Computed values

Calculations on ZnRuTi (space group I4mm) with r2SCAN meta-GGA yield a modulus of elasticity in shear of 91.0 GPa, a Young's modulus E of 233 GPa, a Poisson's coefficient ν of 0.28, a D_calc of 8.27 g/cm³, a bulk modulus B of 174 GPa and an elastic anisotropy (universal index) of 0.44.

With r2SCAN meta-GGA, we obtain for LaSr2Si4 (space group Immm) a modulus of elasticity in shear of 42 GPa and a Young's modulus E of 101 GPa.

With r2SCAN meta-GGA, we obtain for Zr2ScN2 (space group R-3m) a modulus of elasticity in shear of 106 GPa and a Young's modulus E of 264 GPa.

With r2SCAN meta-GGA, we obtain for NdSe2 (space group P4/nmm) a modulus of elasticity in shear of 37.1 GPa, a Young's modulus E of 96.1 GPa, a Poisson's coefficient ν of 0.29, a D_calc of 6.76 g/cm³, a bulk modulus B of 77.6 GPa and an elastic anisotropy (universal index) of 0.14.

With r2SCAN meta-GGA, we obtain for ZnCoBaAs2 (space group Imma) a modulus of elasticity in shear of 27 GPa and a Young's modulus E of 70 GPa.

With r²SCAN+U, we obtain for Mg2Cr3O8 (space group P-1) a modulus of elasticity in shear of 61.8 GPa, a Young's modulus E of 163 GPa, a Poisson's coefficient ν of 0.31, a D_calc of 4.13 g/cm³, a bulk modulus B of 135 GPa and an elastic anisotropy (universal index) of 2.9.

With r2SCAN meta-GGA, we obtain for GaZn2Pd4Ti (space group P4/mmm) a modulus of elasticity in shear of 40.1 GPa, a Young's modulus E of 111 GPa, a Poisson's coefficient ν of 0.39, a D_calc of 9.68 g/cm³, a bulk modulus B of 165 GPa and an elastic anisotropy (universal index) of 5.1.

Calculations on InIrNiZr (space group F-43m) with r2SCAN meta-GGA yield a modulus of elasticity in shear of 56.2 GPa, a Young's modulus E of 153 GPa, a Poisson's coefficient ν of 0.36, a D_calc of 11.5 g/cm³, a bulk modulus B of 179 GPa and an elastic anisotropy (universal index) of 2.2.

With r2SCAN meta-GGA, we obtain for IrMgO4 (space group P2_1/c) a modulus of elasticity in shear of 78.7 GPa, a Young's modulus E of 204 GPa, a Poisson's coefficient ν of 0.30, a D_calc of 7.18 g/cm³, a bulk modulus B of 166 GPa and an elastic anisotropy (universal index) of 3.0.

In experiments on Pb2CsCl5 (I4/mcm), the bulk modulus is 13.1 GPa (tetragonal layered, single crystal, 300 K, high-pressure single-crystal X-ray diffraction). Calculations on tetragonal Pb2CsCl5 with r²SCAN+rVV10 yield a modulus of elasticity in shear of 12.3 GPa, a Young's modulus E of 30.8 GPa, a Poisson's coefficient ν of 0.25, a D_calc of 5.08 g/cm³, a bulk modulus B of 18.2 GPa and an elastic anisotropy (universal index) of 0.85.

Calculations on Zn2Au4Ca3 (space group C2/m) with r2SCAN meta-GGA yield a modulus of elasticity in shear of 20.8 GPa, a Young's modulus E of 56.4 GPa, a Poisson's coefficient ν of 0.36, a D_calc of 8.76 g/cm³, a bulk modulus B of 61.1 GPa and an elastic anisotropy (universal index) of 0.69.

Calculations on Sc4GeTe4 (space group P4_1) with r²SCAN+rVV10 yield a modulus of elasticity in shear of 36 GPa and a Young's modulus E of 89 GPa.

Calculations on monoclinic InGaO3 (space group C2/m) with DFT (PBEsol) yield a modulus of elasticity in shear of 56 GPa and a Young's modulus E of 149 GPa.

With r2SCAN meta-GGA, we obtain for CaCu2Al3 (space group P6/mmm) a modulus of elasticity in shear of 68.4 GPa, a Young's modulus E of 163 GPa, a Poisson's coefficient ν of 0.19, a D_calc of 4.06 g/cm³, a bulk modulus B of 88.6 GPa and an elastic anisotropy (universal index) of 0.05.

Measurements on GaMnF5 (α, MnCrF5 type, Cmmm) find a density of 4.09 g/cm³ (297 K). Calculations on GaMnF5 (space group C2/c) with r²SCAN+U yield a modulus of elasticity in shear of 36.1 GPa, a Young's modulus E of 95.1 GPa, a Poisson's coefficient ν of 0.32, a D_calc of 4.08 g/cm³, a bulk modulus B of 86.6 GPa and an elastic anisotropy (universal index) of 3.1.

With r2SCAN meta-GGA, we obtain for PtLuF7 (space group P2_1/c) a modulus of elasticity in shear of 36 GPa and a Young's modulus E of 90 GPa.

Calculations on Ba2SiSe2S2 (space group P2_1/m) with r²SCAN+rVV10 yield a modulus of elasticity in shear of 16.0 GPa, a Young's modulus E of 41.2 GPa, a Poisson's coefficient ν of 0.28, a D_calc of 4.44 g/cm³, a bulk modulus B of 30.4 GPa and an elastic anisotropy (universal index) of 2.1.

With r2SCAN meta-GGA, we obtain for Y2Pd4GaSn3 (space group P-4m2) a modulus of elasticity in shear of 23.0 GPa, a Young's modulus E of 64.6 GPa, a Poisson's coefficient ν of 0.40, a D_calc of 8.23 g/cm³, a bulk modulus B of 108 GPa and an elastic anisotropy (universal index) of 0.28.

As measured, Co3Se4 (Fd-3m) has a density of 6.17 g/cm³ (bornhardtite). Calculations on spinel tricobalt tetraselenide with r2SCAN meta-GGA yield a modulus of elasticity in shear of 49.5 GPa, a Young's modulus E of 125 GPa, a Poisson's coefficient ν of 0.27, a D_calc of 6.58 g/cm³, a bulk modulus B of 89.6 GPa and an elastic anisotropy (universal index) of 0.07.

Calculations on ZnCu2SiTe2S2 (space group Fmm2) with r2SCAN meta-GGA yield a modulus of elasticity in shear of 30.7 GPa, a Young's modulus E of 79.8 GPa, a Poisson's coefficient ν of 0.30, a D_calc of 5.09 g/cm³, a bulk modulus B of 66.5 GPa and an elastic anisotropy (universal index) of 0.79.

With r2SCAN meta-GGA, we obtain for AlGaAg2Te4 (space group I-4) a modulus of elasticity in shear of 18 GPa and a Young's modulus E of 47 GPa.

Calculations on Au3Pd4Sc (space group I4/mmm) with r2SCAN meta-GGA yield a modulus of elasticity in shear of 47.1 GPa, a Young's modulus E of 129 GPa, a Poisson's coefficient ν of 0.37, a D_calc of 13.5 g/cm³, a bulk modulus B of 160 GPa and an elastic anisotropy (universal index) of 1.1.

With r2SCAN meta-GGA, we obtain for Ga3AuTh2 (space group P-6m2) a modulus of elasticity in shear of 48 GPa and a Young's modulus E of 124 GPa.

With r2SCAN meta-GGA, we obtain for Ir3ScLa2Ge4 (space group P-4m2) a modulus of elasticity in shear of 42.0 GPa, a Young's modulus E of 114 GPa, a Poisson's coefficient ν of 0.36, a D_calc of 10 g/cm³, a bulk modulus B of 132 GPa and an elastic anisotropy (universal index) of 0.19.

Calculations on BiY6Ca2Se7 (space group Fm-3m) with r2SCAN meta-GGA yield a modulus of elasticity in shear of 44 GPa and a Young's modulus E of 110 GPa.

With r2SCAN meta-GGA, we obtain for Y2Pt3Ge (space group R-3m) a modulus of elasticity in shear of 71.6 GPa, a Young's modulus E of 187 GPa, a Poisson's coefficient ν of 0.30, a D_calc of 12.5 g/cm³, a bulk modulus B of 159 GPa and an elastic anisotropy (universal index) of 0.56.

Calculations on MoTaMgO6 (space group P4_2nm) with r²SCAN+U yield a modulus of elasticity in shear of 97.9 GPa, a Young's modulus E of 252 GPa, a Poisson's coefficient ν of 0.28, a D_calc of 6.54 g/cm³, a bulk modulus B of 194 GPa and an elastic anisotropy (universal index) of 0.93.

With r2SCAN meta-GGA, we obtain for Co4Rh7Zn2Ga6Ge (space group P4/mmm) a modulus of elasticity in shear of 79 GPa and a Young's modulus E of 207 GPa.

Calculations on Sc2BiTe3 (space group P-3m1) with r²SCAN+D4 yield a modulus of elasticity in shear of 16 GPa and a Young's modulus E of 40 GPa.

With r²SCAN+rVV10, we obtain for KSnF3 (space group P-1) a modulus of elasticity in shear of 11 GPa and a Young's modulus E of 28 GPa.

Calculations on MnP-type chromium(III) phosphide with DFT (PBEsol) yield a modulus of elasticity in shear of 150 GPa and a Young's modulus E of 367 GPa.

With r²SCAN+rVV10, we obtain for Sr4SeS3 (space group Pm-3m) a modulus of elasticity in shear of 34.7 GPa, a Young's modulus E of 85.2 GPa, a Poisson's coefficient ν of 0.23, a D_calc of 3.89 g/cm³, a bulk modulus B of 52.2 GPa and an elastic anisotropy (universal index) of 0.59.